Computed values

DFT-r2SCAN run on rubidium ozonide in P2₁/c (remark: without LO-TO splitting) finished: highest phonon wavenumber at q = 0 (without LO–TO splitting) = 1087 cm^-1
DFT-r2SCAN run on Ca₂N₃V in C2/c (remark: without LO-TO splitting) finished: highest phonon wavenumber at q = 0 (without LO–TO splitting) = 944 cm^-1
r²SCAN+U run on Mg₁₄NiO₁₆Zn in P4/mmm (remark: without LO-TO splitting) finished: highest phonon wavenumber at q = 0 (without LO–TO splitting) = 629 cm^-1
DFT-r2SCAN run on AgNbO₈P₂ in C2/m (remark: without LO-TO splitting) finished: highest phonon wavenumber at q = 0 (without LO–TO splitting) = 1256 cm^-1
DFT-HSE06 run on LaFe2Si2 in I4/mmm (remark: without LO-TO splitting) finished: highest phonon wavenumber at q = 0 (without LO–TO splitting) = 443 cm^-1
DFT-HSE06 run on AlLa₃O in Pm3̄m (remark: without LO-TO splitting) finished: highest phonon wavenumber at q = 0 (without LO–TO splitting) = 359 cm^-1
DFT (LDA) run on NiO in Fm-3m (remark: without LO-TO splitting) finished: highest phonon wavenumber at q = 0 (without LO–TO splitting) = 371 cm^-1 [experimental value: highest zone-centre phonon 399 cm⁻¹ (at room temperature, by infrared reflectivity, on a single crystal)]
GFN1-xTB (tight binding) run on In2Ga2P3As in P-4m2 (remark: without LO-TO splitting) finished: highest phonon wavenumber at q = 0 (without LO–TO splitting) = 352 cm^-1